DFT results

Within r2SCAN meta-GGA, orthorhombic magnesium orthogermanate in Imma is found to have a first-order pressure coefficient of the electronic gap of 42.1 meV/GPa, a calculated derivative of the band gap with respect to ln V of -6.88 eV, a calculated hydrostatic deformation potential of the lowest direct gap (dE/d ln V) of -7.09 eV and a K of 163 GPa. In experiments on Mg2GeO4 (Pnma), the bulk modulus is 120 GPa (Brillouin spectroscopy).

orthorhombic SrDy₂O₄ in Pnma was studied in r2SCAN meta-GGA (remark: 4f levels left out), where its first-order pressure coefficient of the electronic gap equals -6.2 meV/GPa, its calculated derivative of the band gap with respect to ln V equals 0.73 eV, its calculated hydrostatic deformation potential of the lowest direct gap (dE/d ln V) equals 0.73 eV and its K equals 118 GPa.

beta-GaS in P63/mmc was studied in r2SCAN+rVV10, where its first-order pressure coefficient of the electronic gap equals -189 meV/GPa, its calculated derivative of the band gap with respect to ln V equals 5.17 eV, its calculated hydrostatic deformation potential of the lowest direct gap (dE/d ln V) equals 1.78 eV and its K equals 27.3 GPa. Experimentally, it has a bulk modulus of 37 GPa.

Within r2SCAN+U, orthorhombic MgCr₂O₆ in Amm2 is found to have a first-order pressure coefficient of the electronic gap of 10.1 meV/GPa, a calculated derivative of the band gap with respect to ln V of -0.64 eV, a calculated hydrostatic deformation potential of the lowest direct gap (dE/d ln V) of -0.75 eV, a d ln M/d ln V of 0.33 and a K of 63.0 GPa.

KBrO4 in Pnma was studied in r2SCAN meta-GGA, where its first-order pressure coefficient of the electronic gap equals -3.7 meV/GPa, its calculated derivative of the band gap with respect to ln V equals 0.08 eV, its calculated hydrostatic deformation potential of the lowest direct gap (dE/d ln V) equals 0.11 eV and its K equals 20.3 GPa.